When Pt at a substitutional site in c-Si (under the most favorable growth conditions for the defect) is calculated with r2SCAN with HSE06 band edges, the defect formation energy ΔHD,q (q = +2, EF = EV) is 1.22 eV, the defect formation energy ΔHD,q (q = +1, EF = EV) is 1.20 eV, the defect formation energy ΔHD,q (q = 0, EF = EV) is 1.55 eV, the defect formation energy ΔHD,q (q = -1, EF = EV) is 2.59 eV and the defect formation energy ΔHD,q (q = -2, EF = EV) is 4.01 eV. We ran r2SCAN+rVV10 with HSE06 band edges on a Te dopant on an I site in rhombohedral La2GeI2 (R-3m) and found that its acceptor ionization energy (0/-) is 0.05 eV and its charge-state transition level (0/-) under the CBM is 0.65 eV. We ran r2SCAN+rVV10 on orthorhombic Y3Sb2S (Immm) and found that its PDOS(EF) of yttrium 4d orbitals per eV per atom of Y is 0.46, its PDOS(EF) of antimony 5s orbitals per eV per atom of Sb is 0.003, its PDOS(EF) of antimony 5p orbitals per eV per atom of Sb is 0.098 and its PDOS(EF) of sulfur 3p orbitals per eV per atom of S is 0.042. We ran r2SCAN on monoclinic Y3Pd4In2 (C2/m) and found that its density of states at the Fermi level is 0.59 per eV per atom. We ran HSE06 on tetragonal C6N4 (P4_2/mnm) and found that its formation energy per atom is 0.68 eV/atom. We ran r2SCAN+U on NiSbAsO6 (P-31c) and found that its incompressibility is 161 GPa. When monoclinic C8H14O4 (P2_1/c) is calculated with r2SCAN+rVV10, the me* is 4.20 m_e. When hexagonal GeSb4Te7 (P-3m1) is calculated with r2SCAN+rVV10, the nearest-neighbour Ge–Te distance is 2.98 Å and the nearest-neighbour Sb–Te distance is 2.99 Å. When monoclinic SnHSe2 (Pm) is calculated with r2SCAN+rVV10, the calculated direct band gap is 0.50 eV and the calculated band gap in the presence of spin-orbit coupling is 0.05 eV. When trigonal BaRuTeO6 (P312) (temp. 600 K) is calculated with r2SCAN, the cutoff frequency for 50% of the phonon heat transport in 100 nm grains is 67 cm^-1 and the cutoff frequency for 90% of the phonon heat transport in 100 nm grains is 260 cm^-1. When the (001) face of tetragonal SiAs4Se8 (P-4) is calculated with r2SCAN+rVV10, the surface energy is 0.14 J/m². When monoclinic LiPr2(CN2)2F3 (C2/c) is calculated with r2SCAN shifted to the HSE06 gap, the principal refractive index at 589 nm (axis inclined 9° to c) is 1.75, the b-axis refractive index at 589 nm is 1.81 and the index of refraction at 589 nm approximately perpendicular to the bc-plane is 2.26. We ran r2SCAN on AgAu on amorphous Al2O3 (remark: a learned potential made the glass) and found that its separated-electrode WF is 4.26 eV and its unrelaxed work of separation is 0.549 J/m². We ran r2SCAN+rVV10 on a-Hf0.54La0.24Al0.11Ti0.11O1.825 (remark: a learned potential made the glass) and found that its mean Born effective charge (BEC) on aluminum atoms is 2.99 e, its mean Born effective charge (BEC) on hafnium atoms is 4.90 e, its mean Born effective charge (BEC) on lanthanum atoms is 4.26 e, its mean Born effective charge (BEC) on oxygen atoms is -2.47 e and its mean Born effective charge (BEC) on titanium atoms is 4.59 e. We ran r2SCAN on tetragonal SnPb4S2Te3 (I4mm) (+1.6% equibiaxial strain in (001), other strain components zero) and found that its E(ε) − E(0) is 5.773 meV/atom and its mean in-plane stress σ∥ (positive = tensile) is 1.772 GPa. We ran r2SCAN + spin-orbit coupling on tetragonal LaCo2As2 (I4/mmm) and found that its local orbital moment on Co for spin quantisation along the c axis is 0.045 μB and its cobalt orbital moment m_orb for S ∥ a is 0.037 μB. When monoclinic SrCu2Sn2 (C2/m) (+2% [001] uniaxial strain) is calculated with r2SCAN, the length of lattice vector a is 11.23 Å, the lattice parameter b is 4.297 Å, the c is 4.932 Å, the ρ is 6.653 g/cm^3, the average nearest-neighbor distance ⟨dNN⟩ is 2.725 Å and the shortest Sr–neighbor distance in the first coordination shell is 3.190 Å. When SrCu2Sn2 (C2/m) is measured, a = 11.197, b = 4.322, c = 4.859 Å (single crystal, diffraction, on the paper's own axes). We ran r2SCAN on LaRh2Ga (R-3m) and found that its lightness in the CIE L*a*b* color space is 81, its CIELAB a* is -3, its b* (CIELAB color) is 1 and its chroma C* is 4. When cubic CoFeRh4S8 (F-43m) is calculated with r2SCAN, the net magnetization is 0.07 μB/atom. When triclinic RhPS4 (P-1) is calculated with r2SCAN+rVV10 (remark: without LO-TO splitting), the highest Γ-point phonon frequency is 636 cm^-1. We ran r2SCAN on the (120) face of wurtzite-stannite Cu2MgSiSe4 and found that its surface energy is 0.26 J/m². We ran r2SCAN on tetragonal Ir12Co2Ru (I4/m) and found that its net magnetization is 0.31 μB/atom. We ran PBEsol + spin-orbit coupling on cubic ordered Hf0.25Ti0.75N (Pm-3m) and found that its SC transition temperature (mu star = 0.10) is 14 K and its SC transition temperature (mu star = 0.16) is 7.7 K. When rhombohedral Gd3InO6 (R-3) is calculated with r2SCAN, the gadolinium electric field gradient (Vzz) is -14.7 ×10²¹ V/m², the η of the EFG at Gd is 0.45, the Gd quadrupolar coupling magnitude is 452 MHz and the highest NQR transition frequency for Gd is 234 MHz.